crystal; space group; case; expt.; functional; remark; result
Cs₂RbTlCl₄; I4/mmm, #139; -2% uniaxial strain parallel to [001]; -; PET-OMAD-S (machine-learned potential); -; lowest zone-centre optic mode frequency (negative when imaginary) -58.53 cm-1
Ca₂CrSbO₆; C2/m, #12; uud spin arrangement; Ca2CrSbO6 (P21/c): ordered moment = 2.564 μB (for Cr, 2 K, neutron powder diffraction); WC; -; "maximum local spin moment 2.579 Bohr magnetons; ΔE relative to the FM-initialised state 10.57 meV per Cr atom"
Ba₆BiPo₂I₃; C2/m, #12; -; -; r2SCAN+rVV10; -; "PDOS(EF) of barium 5d orbitals per eV per atom of Ba 0.66; PDOS(EF) of bismuth 6s orbitals per eV per atom of Bi 0.002; PDOS(EF) of bismuth 6p orbitals per eV per atom of Bi 0.057; PDOS(EF) of polonium 6p orbitals per eV per atom of Po 0.036; PDOS(EF) of iodine 5p orbitals per eV per atom of I 0.030"
Y₃Pd₂Ga₄; C2/m, #12; -; -; r2SCAN meta-GGA; -; "mean net atomic charge of Y from Bader analysis 1.69 e; mean net atomic charge of Pd from Bader analysis -1.32 e; mean net atomic charge of Ga from Bader analysis -0.61 e"
U2HfS6; C2/m; -; -; r2SCAN+rVV10; -; site-projected magnetic moment of U 1.89 Bohr magnetons
C₁₀H₄O₂S₂; P2₁/c, #14; -; -; r2SCAN+rVV10; -; "elastic constant C11 25.5 GPa; elastic constant C12 17.0 GPa; elastic constant C13 10.8 GPa; elastic constant C22 22.0 GPa; elastic constant C23 10.6 GPa; elastic constant C33 25.7 GPa"
SrAg2GeSe2S2; C2; -; -; GW (G0W0@r2SCAN); -; "quasiparticle weight at the valence band maximum 0.77; Z_CBM 0.80"
monoclinic NiP₂; -; -; -; r2SCAN meta-GGA; -; me* 0.20 mₑ
Nb₂AuAl; I4/mmm, #139; -; -; r2SCAN meta-GGA; -; "average Bader volume of Nb 15.7 Å^3; average Bader volume of Au 24.8 Å^3; average Bader volume of Al 11.1 Å^3"
Cu₂CdSnTe₃S; Cm, #8; vacant S site, under the most favorable growth conditions for the defect; -; r2SCAN+rVV10 with HSE06 band edges; further charges may be stable; formation energy (charge 0, Fermi level at VBM) 1.39 eV
LaAuO₃; Pbcm, #57; -; volume = 15.02 Å³/atom (diffraction); r2SCAN meta-GGA; -; volume per atom 15.1 A^3/atom
Pd₂GeAs; Pmc2₁, #26; -; -; r2SCAN meta-GGA; -; "plasma frequency 4.88 eV; RMS Fermi velocity 6.03 ×10⁵ m/s; resistivity–mean free path product (ρλ) 13.1 ×10⁻¹⁶ Ω m²; min. plasma freq. 4.46 eV; maximum plasma frequency 5.48 eV; resistivity–mean free path product along the best axis 10.5 ×10⁻¹⁶ Ω m²"
AgPdPt₂O₆; Cmmm, #65; -; -; r2SCAN meta-GGA; -; "average Bader volume of Ag 14.8 Å^3; average Bader volume of Pd 15.6 Å^3; average Bader volume of Pt 12.8 Å^3; average Bader volume of O 10.1 Å^3"
MgZnPtO₄; Imma, #74; -; -; r2SCAN meta-GGA; -; average ħω_LO 55 meV
RbK₂GdTa₂O₈; P3̄m1, #164; -; -; r2SCAN + spin-orbit coupling; -; spin-only saturation magnetization μ₀M_s 0.32 T
gallium antimonide (110)/CdZnTe₂(112) [zincblende (110)]; -; -; -; r2SCAN+rVV10; not checked against measurements; "valence-band edge of GaSb above that of CdZnTe₂ 0.60 eV; conduction-band edge of GaSb above that of CdZnTe₂ -0.23 eV"
La12Co6Sn; Im-3; -; -; r2SCAN meta-GGA; -; "Co NQCC (absolute value) 38.8 MHz; highest ν_NQR(Co) 8.31 MHz; Sn-site Vzz 0.04 ×10²¹ V/m²; η of the EFG at Sn 0.85"
NaCuScTe₃; P2₁/m, #11; -; -; r2SCAN+rVV10; -; "volume-specific absorption cross-section σ_abs/V of a small sphere in H₂O (400–700 nm) 14 μm²/μm³; volume-specific absorption cross-section σ_abs/V of a small sphere in H₂O (700–1350 nm) 12 μm²/μm³"
Na₂GaTiCl₆; P1, #1; -; -; r2SCAN+U+rVV10 shifted to the HSE06 gap; -; "long-wavelength refractive index 1.85; ion-clamped dielectric constant 3.41; optical constant n at 589 nm 1.92; long-wavelength Δn 0.027; birefringence at 589 nm 0.045; direct absorption onset at α = 1 μm⁻¹ 2.60 eV"
Cu3GaSe4; I-42m; -; -; r2SCAN meta-GGA; -; "PDOS(EF) of copper 3d orbitals per eV per atom of Cu 0.70; PDOS(EF) of gallium 4s orbitals per eV per atom of Ga 0.015; PDOS(EF) of gallium 4p orbitals per eV per atom of Ga 0.065; PDOS(EF) of selenium 4p orbitals per eV per atom of Se 0.81"
ZrTiV₄; I4̄m2, #119; -; -; r2SCAN meta-GGA; -; "unscreened Drude plasma energy 2.65 eV; minimum unscreened plasma energy over polarizations 2.54 eV; energy of the lowest plasmon mode 9.71 eV; absorptance averaged over the solar spectrum in the opaque limit 37 %; visible light transmission (VLT) through a 10 nm film 13 %; width of the hyperbolic region 0.00 eV"
C₁₃H₁₉N₃O₂; P2₁, #4; -; -; r2SCAN+rVV10; -; "N 2p electron count per atom (filled states) 3.2; nitrogen 2p band centre (filled states only, valence band top at zero) -4.20 eV"
Ba₃Ta₂MoO₉; P3̄m1, #164; evaluated at temperature T = 300 K; -; r2SCAN+U; -; "median phonon MFP for thermal transport 40 nm; κ-weighted median phonon speed 2.8 km/s; median relaxation time τ of the heat carriers 14 ps"
Sr₃Ag₈TiNb₃O₁₃(111) slab; C2, #5; -; -; r2SCAN+rVV10; -; surface energy γ 1.24 J/m^2
orthorhombic BiSbSe3; Pnma; N on Se's site, site 4c at 0.21 0.25 0.3, in the growth that favours it most; -; r2SCAN+rVV10 with HSE06 band edges; -; defect formation energy at mid-gap 2.71 eV
SrGa2Bi; P21/m; -; -; r2SCAN+rVV10; -; "average Bader volume of Sr 20.4 Å^3; average Bader volume of Ga 22.1 Å^3; average Bader volume of Bi 41.3 Å^3"
AgCrP2O7; P21/c; -; -; r2SCAN+U; -; "E_above_hull 0.0 meV atom⁻¹; calculated density 4.32 g/cm³"
NiSc₂NpO₈; C2/m, #12; -; -; r2SCAN+U; -; heat of formation -2.68 eV/atom
C₁₄H₁₄ClN; P1̄, #2; -; -; r2SCAN+rVV10; -; "me* at 7° from [111] 1.1 mₑ; me* at 18° from [11̄1̄] 6.0 mₑ; me* at 19° from [111̄] 38 mₑ"
FrLuSe₂(112̄0) slab; R3̄m, #166; t_film = 8.2 Å; -; HSE12s; -; calculated minimum vertical band gap 2.721 eV
Ta₅Nb₃; P4/mmm, #123; -; -; r2SCAN meta-GGA; -; density of states within about 0.2 eV of the Fermi energy 1.390 states/eV per atom
Cs₂KGa₃F₁₂; R3̄m, #166; -; -; r2SCAN meta-GGA; -; calculated band-gap energy 6.65 eV